Computed values

Formula & Space group & Case & experiment & Functional & Calculated electronic band gap [eV] \\
\hline
trigonal ScYAlN$_3$ & #156 & - & - & PBE0 & 2.03 \\
O3-NaScO2 & R-3m & +2% biaxial strain in the (0001) plane & - & GW (G0W0@PBE) & 6.47 \\
As4S & Pmma & - & - & HSE06 & 1.23 \\
orthorhombic perovskite strontium hafnate & #62 & - & SrHfO3 (Pnma): band gap 6.1 eV (film, spectroscopic ellipsometry) & GW (G0W0@r²SCAN) & 6.52 \\